compound	symmetry	case	expt.	theory	result
AlBr2O4(ClO2)	P1	-	-	r2SCAN	density ρ 2.99 g/cm³; signed distance to the hull of all other phases (positive above) 358 meV/atom; cohesive energy E_c 2.96 eV atom⁻¹
LaPtPb	P-62m	-	-	isotropic Eliashberg theory in r2SCAN	isotropic Eliashberg T_c (r2SCAN) 0.0 K
tetragonal silicon disulfide	I-42d	-	SiS2 (Ibam): formation enthalpy = -250.6 kJ/mol, or -0.8658 eV/atom (298 K)	r2SCAN	formation energy from the elements -0.7 eV atom⁻¹
silica	Cc	-	volume = 14.74 Å³/atom (diffraction)	r2SCAN	atomic volume 15 A^3/atom
lithium-doped ZnTe containing 6 mol% MgTe, with a dopant concentration of 10^18.7 cm⁻³, after growth in 10^−2.5 bar of hydrogen at 925 °C and anion share 1 followed by annealing at 900 °C	-	-	-	HSE (33% exact exchange) defect and phase energies in mass action	supersaturation in energy terms -0.486 eV
GaBPSb	P3m1	+2% isotropic strain within the (0001) plane	-	PET-OMAD-S (machine-learned potential)	energy relative to the unstrained structure 9.743 meV/atom; mean in-plane stress (negative in compression) 4.003 GPa
Cs2CdSnF6	Fm-3m	-	-	r2SCAN+rVV10	atomic volume 19 A^3/atom
NaAs4O6Cl	P6/mmm	-	-	vdW-DF3-opt2	magnetic moment per atom 0.0 μB/atom
Pr2MgAu4Hg3	R-3m	-	-	r2SCAN	density ρ 12.23 g/cm³; density of states at the Fermi level 0.62 per eV per atom
Na4SnTe4	P-421c	-	Na4SnTe4 (orthorhombic, P212121): density = 4.15 g/cm³ (direct density measurement)	PBE	density ρ 3.83 g/cm³; signed distance to the hull of all other phases (positive above) -16 meV/atom; cohesive energy E_c 2.62 eV atom⁻¹
sanmartinite (zinc tungstate)	-	under uniaxial strain of -1% in the [010] direction	-	PBE	energy relative to the unstrained structure 0.512 meV/atom; stress along the uniaxial loading direction (positive for tension) -1.242 GPa
Ba(BF4)2	C2/m	-	-	HSE06	calculated E_g^dir 10.64 eV